DFT results

AgCuHgI4 [P222] was studied in r2SCAN+rVV10, where its average volume per atom equals 34.6 Å³ per atom.

HgZn3STe3 [R3m] was studied in LDA, where its average volume per atom equals 26.6 Å³ per atom.

Hf3Si2 [P4/mbm] (+0.5% biaxial strain in the (001) plane) was studied in PET-OMat-S (machine-learned potential), where its average volume per atom equals 18.2 Å³ per atom.

O$_{12}$Ru$_{3}$Sr [R3c, #161] was studied in r²SCAN, where its average volume per atom equals 19.8 Å³ per atom.

BaCsF$_{6}$In [Imma, #74] was studied in r²SCAN, where its average volume per atom equals 20.6 Å³ per atom.

Within r²SCAN, C$_{3}$Ga$_{4}$NTi$_{8}$ [P$\bar{3}$m1, #164] is found to have an average volume per atom of 13.4 Å³ per atom.

Within r²SCAN, Ge$_{2}$NiZr$_{2}$ [C2/m, #12] is found to have an average volume per atom of 16.9 Å³ per atom.

Mo2TeSe3 [P3m1] was studied in HSE06+D3, where its average volume per atom equals 19.8 Å³ per atom.

GaGe2Sb [I-42d] was studied in r²SCAN, where its average volume per atom equals 26.0 Å³ per atom.

BC$_{2}$Ga$_{3}$Ni$_{9}$ [P$\bar{3}$m1, #164] was studied in HSE06, where its average volume per atom equals 10.6 Å³ per atom.

ordered Mg$_{0.25}$Cd$_{0.75}$S$_{0.75}$Se$_{0.25}$ [Pmmm, #47] was studied in HSE06, where its average volume per atom equals 20.4 Å³ per atom.

Within PET-OMat-S+D3(BJ) (machine-learned potential), C$_{12}$H$_{24}$N$_{2}$S$_{2}$ [P$\bar{1}$, #2] (pressurized to 3 GPa) is found to have an average volume per atom of 7.4 Å³ per atom.

Within r²SCAN, CdTe$_{4}$Ti$_{2}$ [Fd$\bar{3}$m, #227] is found to have an average volume per atom of 29.9 Å³ per atom.

Within LDA, c-trizirconium tetranitride [I$\bar{4}$3d, #220] is found to have an average volume per atom of 10.6 Å³ per atom. Experiment gives it a volume of 10.94 Å³/atom (diffraction).

Within r2SCAN+U, Mn5O8 [C2/m] is found to have an average volume per atom of 11.9 Å³ per atom. Experimentally, it has a volume of 10.42 Å³/atom (diffraction).

C$_{6}$H$_{6}$AlIO$_{2}$ [P$\bar{1}$, #2] was studied in rVV10, where its average volume per atom equals 12.2 Å³ per atom.

CLa$_{3}$Sb [Pm$\bar{3}$m, #221] was studied in r²SCAN, where its average volume per atom equals 27.9 Å³ per atom.

Within GGA-PBEsol, Ag$_{2}$LaPb$_{2}$ [I4/mmm, #139] is found to have an average volume per atom of 25.6 Å³ per atom.

Within r2SCAN+D3(BJ)-ATM, HfSc3Ta4Ga4 [I4mm] (-4.5% uniaxial strain along [100]) is found to have an average volume per atom of 18.4 Å³ per atom.

RuTa$_{3}$ [Pm$\bar{3}$n, #223] was studied in r²SCAN, where its average volume per atom equals 16.9 Å³ per atom.

Within r²SCAN, CoTi [Pnma, #62] is found to have an average volume per atom of 13.0 Å³ per atom.

rock salt lead monotelluride [Fm$\bar{3}$m, #225] was studied in GFN1-xTB (tight binding), where its average volume per atom equals 30.2 Å³ per atom. As measured, it has a volume of 33.36 Å³/atom (120 K, diffraction).

Na2PdF4 [P21/c] was studied in r²SCAN, where its average volume per atom equals 13.4 Å³ per atom.

Within r²SCAN, Ga$_{3}$IrY$_{4}$ [Pmm2, #25] is found to have an average volume per atom of 23.2 Å³ per atom.

Within LAK, 2H-molybdenum(IV) selenide is found to have an average volume per atom of 22.4 Å³ per atom.

Within GAM, Pt2Ga2Al [P-3m1] is found to have an average volume per atom of 16.8 Å³ per atom.

Within r²SCAN, Au$_{2}$Zn$_{3}$ [Fdd2, #43] is found to have an average volume per atom of 15.4 Å³ per atom.

HfPt$_{7}$ [Fm$\bar{3}$m, #225] was studied in r²SCAN, where its average volume per atom equals 15.7 Å³ per atom.

Within r²SCAN, Ag$_{4}$P$_{2}$Sr [R$\bar{3}$m, #166] is found to have an average volume per atom of 19.9 Å³ per atom.

Within r2SCAN+rVV10, BaF$_{3}$O$_{2}$ [P$\bar{1}$, #2] is found to have an average volume per atom of 16.6 Å³ per atom.

Within r2SCAN+D3(BJ)-ATM, MgZrO3 [R-3] is found to have an average volume per atom of 11.5 Å³ per atom.

AuNi$_{3}$Sn$_{3}$ [Cm, #8] was studied in GGA-PBEsol, where its average volume per atom equals 16.8 Å³ per atom.